Calculated properties

[DFT-PBEsol] hexagonal MgAgSb (magnesium silver antimonide) (space group P6₃mc): elastic stiffness coefficient c33 = 102.8 GPa, elastic stiffness coefficient c44 = 17.56 GPa, Poisson's ratio (Hill) = 0.396, longitudinal acoustic velocity (polycrystalline average) = 3.666 km/s, speed of sound (shear waves, polycrystal) = 1.519 km/s, Debye temperature from elastic constants = 182.1 K; vs experimental value: MgAgSb (I-4c2): transverse speed of sound 1.715 km/s; MgAgSb (phase not stated): longitudinal speed of sound 3708 m/s (polycrystal)
[DFT-PBEsol] hexagonal Ti₄AsN₂S (space group P6̄m2): elastic stiffness coefficient c33 = 362.9 GPa, elastic stiffness coefficient c44 = 162.1 GPa, Poisson's ratio (Hill) = 0.228, longitudinal acoustic velocity (polycrystalline average) = 8.185 km/s, speed of sound (shear waves, polycrystal) = 4.861 km/s, Debye temperature from elastic constants = 697.4 K
[DFT-HSE06] rhombohedral Ba₂PBr (space group R3̄m): elastic stiffness coefficient c33 = 39.52 GPa, elastic stiffness coefficient c44 = 15.51 GPa, Poisson's ratio (Hill) = 0.262, longitudinal acoustic velocity (polycrystalline average) = 3.392 km/s, speed of sound (shear waves, polycrystal) = 1.927 km/s, Debye temperature from elastic constants = 190.4 K
[BEEF-vdW] tetragonal Cs₂SnBr₄I₂ (space group I4/mmm): elastic stiffness coefficient c33 = 11.68 GPa, elastic stiffness coefficient c44 = 6.31 GPa, Poisson's ratio (Hill) = 0.285, longitudinal acoustic velocity (polycrystalline average) = 1.940 km/s, speed of sound (shear waves, polycrystal) = 1.063 km/s, Debye temperature from elastic constants = 99.98 K